According to r²SCAN+U, spinel Li2ZnMn3O8 has a volume of 9.7 Å³/atom. In the lab, it shows a volume of 9.82 Å³/atom (diffraction).